Calculated properties

compound; symmetry; system; method; remark; result; experimental value
triclinic C7H14O2Cl2; #1; -; r²SCAN+rVV10; -; formation energy from the elements -0.36 eV atom⁻¹; -
FeHCl4; P21/m; -; hybrid DFT (HSE06); -; "magnitude of the largest Fe magnetic moment within atomic spheres 3.87 μ_B; magnitude of the largest Cl magnetic moment within atomic spheres 0.20 μ_B"; -
monoclinic Ce2Ni5B4(001) surface; #12; terminated by half a plane of Ni over Ce; DFT (r2SCAN); -; on-site magnetic moment μ of the outermost Ce atoms 0.93 μ_B; -
monoclinic C2H4Ba2F2O6S2; #14; -; r²SCAN+rVV10; -; "elastic constant C11 61.4 GPa; elastic constant C12 35.2 GPa; elastic constant C13 36.0 GPa; elastic constant C22 55.1 GPa; elastic constant C23 28.7 GPa; elastic constant C33 79.7 GPa"; -
orthorhombic CaAgSn2; #63; -; DFT (r2SCAN); -; "lightness (L*) 75; CIE 1976 a* coordinate 2; CIELAB yellow-blue coordinate b* -3; C*ab 4"; -
Sc5O2; P-1; neutral O vacancy, 28-atom cell, Sc-rich; hybrid DFT (HSE06); doubtful: it includes the strain energy of another functional's geometry; energy of formation -0.08 eV; -
orthorhombic Hg2Zn3S2Se3; #44; -; DFT-PBEsol; -; formation energy from the elements -0.50 eV atom⁻¹; -
monoclinic Li2YBiS4; #10; -; DFT (r2SCAN); -; formation energy from the elements -1.48 eV atom⁻¹; -
Sr6PN2Cl3; C2/m; -; r²SCAN+rVV10; -; "main component Vzz of the EFG tensor at P 1.65 ×10²¹ V/m²; P-site field-gradient asymmetry parameter 0.00; main component Vzz of the EFG tensor at N 1.16 ×10²¹ V/m²; N-site field-gradient asymmetry parameter 0.01; magnitude of e²qQ/h at the N site 0.574 MHz; highest nuclear quadrupole resonance frequency of nitrogen 0.431 MHz"; -
trigonal BaV2SiO8; #147; -; DFT (r2SCAN); -; "shortest V–O distance 1.65 Å; shortest Si–O distance 1.77 Å; shortest Ba–O distance 2.89 Å"; -
Au(001)/GaAs(001) contact; -; -; hybrid DFT (HSE06); "an idealized interface; the same calculation in r2SCAN failed its lab check on Si and Ge"; "electron Schottky barrier height 0.84 eV; Schottky barrier height to p-type material, φBp 0.51 eV"; -
tetragonal dicobalt boride (Co2B); #140; isolated Pd impurity; DFT (r2SCAN); it replaces Co; "ΔH_sol at saturation 1.15 eV; volume change 5.3 Å³ per solute atom; magnetic moment m of the solute 0.2 μ_B"; -
tetragonal InAlP2; #122; -; DFT (r2SCAN); -; "refractive index for light polarized perpendicular to the c axis 2.913; refractive index for polarisation parallel to the c-axis 2.866"; InAlP2 (alloy, F-43m): refractive index 2.9251 (film, at 1735.21 nm, spectroscopic ellipsometry at 1.735 µm)
PbFAt; P4/nmm; sheet, 1 layer; r²SCAN+rVV10; -; theoretical Eg 2.06 eV; -
C12H15F3N4O2Sn; P-1; -; r²SCAN+rVV10; -; theoretical Eg 4.32 eV; -
rhombohedral Ba2RhAg; #160; -; r²SCAN+rVV10; -; "Fermi-level DOS projected onto Ba 5d orbitals (per eV per Ba atom) 0.20; Fermi-level DOS projected onto Rh 4d orbitals (per eV per Rh atom) 0.27; Fermi-level DOS projected onto Ag 4d orbitals (per eV per Ag atom) 0.050"; -
Ni3PtZn4; Pmmm; -; DFT (r2SCAN); -; theoretical band gap in the presence of spin-orbit coupling 0.00 eV; -
hexagonal octalithium silicate (Li8SiO6); #185; -; r²SCAN+rVV10; -; "density 2.26 g/cm³; decomposition energy (negative if stable) -3 meV atom⁻¹; cohesive energy 4.68 eV atom⁻¹"; -
orthorhombic MgHfSb2O8; #71; -; DD-r²SCANH with spin-orbit coupling; -; lowest direct band-to-band transition energy minus band gap in DD-r2SCANH 0.00 eV; -
Ag2AuAsS4; I-4; -; DFT (r2SCAN); -; "magnitude of e²qQ/h at the S site 32.1 MHz; highest nuclear quadrupole resonance frequency of sulfur 16.2 MHz"; -
orthorhombic Cs2PdICl3; #38; -; r²SCAN+rVV10; -; "electron m* (∥ c) 0.60 m₀; b-axis electron effective mass 0.90 m₀; electron effective mass along a 22 m₀"; -
tetragonal Pd4MnNi4; #139; -; hybrid DFT (HSE06); -; theoretical Eg 0.00 eV; -
monoclinic CoPt3Ge4; #6; -; DFT (r2SCAN); -; "elastic constant C11 256 GPa; elastic constant C12 128 GPa; elastic constant C13 111 GPa; elastic constant C22 226 GPa; elastic constant C23 105 GPa; elastic constant C33 213 GPa"; -
monoclinic Ca2Y3S6; #12; -; DFT (r2SCAN); -; "unscreened free-carrier plasma energy ħω_p 2.82 eV; smallest principal value of unscreened ħω_p 2.62 eV; lowest plasmon frequency 1.29 eV; extent of the optically clear region above the plasmon energy 2.18 eV; solar absorptance of an opaque sample 73 %; luminous transmittance T_lum for a 10 nm thin film 93 %"; -
ScHfPdCu; F-43m; -; DFT (r2SCAN); -; "Fermi-level DOS projected onto Sc 3d orbitals (per eV per Sc atom) 0.72; Fermi-level DOS projected onto Hf 5d orbitals (per eV per Hf atom) 1.12; Fermi-level DOS projected onto Pd 4d orbitals (per eV per Pd atom) 0.20; Fermi-level DOS projected onto Cu 3d orbitals (per eV per Cu atom) 0.11"; -
monoclinic Cu2CdSnSe3S; #8; -; DFT (r2SCAN); -; B0 63 GPa; -
Ni3Ge/β-Ga2O3 (100); -; -; DFT (r2SCAN); -; interface energy 2.05 J m⁻²; -
tetragonal Sr2CaBN3; #123; -; AMSET without the carriers' screening of phonons (r²SCAN's bands fitted to HSE06's, with spin-orbit coupling); -; "fraction of hole scattering due to polar phonons in the pure crystal at 900 K 98 %; thermoelectric power factor (PF) anisotropy ratio, best/worst axis, with hole doping optimized for the best axis (AMSET, T = 900 K) 64.7; doping-optimised p-type AMSET power factor along the most favourable axis at 900 K 5.8 μW/(cm K²); σ (p = 10¹⁹ cm⁻³, 900 K, AMSET) 3 S/cm; hole drift mobility μ computed using AMSET at a carrier density of 10¹⁹ cm⁻³ and 900 K 2 cm²/(V s)"; -
monoclinic Sr5Cr5O14; #8; -; DFT (r2SCAN); -; "density 5.10 g/cm³; decomposition energy (negative if stable) 6 meV atom⁻¹; cohesive energy 5.48 eV atom⁻¹; Fermi-level density of states 0.36 per eV per atom"; -
monoclinic Y4PtSeS2; #10; -; DFT (r2SCAN); -; atomic volume 22.9 Å3/atom; -
monoclinic Ca6Sb3As; #14; -; r²SCAN+rVV10; -; elastic constant C46 -3.6 GPa; -
tetragonal Ag2BeSiTe4; #82; temp. 300 K; r²SCAN+rVV10; -; "phonon thermal conductivity 1.5 W/m-K; κL (isotopically pure) 1.5 W/m-K; lattice contribution to the thermal conductivity with 100 nm grains 0.99 W/m-K; lattice thermal diffusivity (D_lat) 1.1 mm²/s; CV 1.39 MJ/(m³ K); heat-capacity-weighted anharmonic phonon linewidth as a percentage of frequency 2.7"; -